DD-PBE0 gives MgGeN2 (space group I-42d) a computed min. direct gap of 4.213 eV. When MgGeN2 (Pna21) is measured, the band gap is 4.28 eV (film, optical transmittance).
r²SCAN+U gives VZn$_2$Tl$_3$F$_9$ (space group No. 164) a valence band edge splitting ΔE$_v$ between spin channels of 2.70 eV and a fully spin-polarised energy range at the bottom of the conduction band of 0.09 eV.
DFT (r2SCAN) gives BiBa$_2$ (space group No. 139) an electron–phonon coupling constant λ of 0.35, a share of the total EPC constant due to the three lowest-frequency phonon branches of 36 %, a superconducting critical temperature T$_c$ of 0.00 K, a T$_c$ (anisotropic) of 0.15 K, a phonon-enhanced Sommerfeld coefficient of 4.0 mJ/(K² mol of formula units) and a DOS at E$_F$ summed over both spin channels of 0.41 per eV per atom.
r²SCAN with HSE06 band edges gives a $\mathrm{Ba_{Rb}}$ center in HoNaRb$_2$F$_6$ (space group No. 87) (in the growth that favours it most) (remark: further charges may be stable) a formation energy E$_f$ of the defect with charge +1 for a Fermi level at the top of the valence band of -6.81 eV and a formation energy E$_f$ of the defect with charge 0 for a Fermi level at the top of the valence band of 1.08 eV.
hybrid DFT (HSE06) gives PaBi$_3$Na$_3$Se$_8$ (space group No. 166) a computed electronic band gap of 1.51 eV.
DFT-PBEsol gives W2NbIr (space group P42/mmc) an average volume per atom of 15.7 Å³/atom.
r²SCAN with HSE06 band edges predicts that a $\mathrm{Va_{As}}$ center in chalcopyrite CdSiAs$_2$ (in the growth that favours it most) has a formation energy with the Fermi level at midgap of 1.94 eV.
r²SCAN's bands fitted to HSE06's (with spin-orbit coupling) gives V$_2$U$_2$O$_{11}$ (space group No. 14) an E$_{CBM}$ − E$_{VBM}$ of the bands used (HSE06+SOC) of 3.94 eV.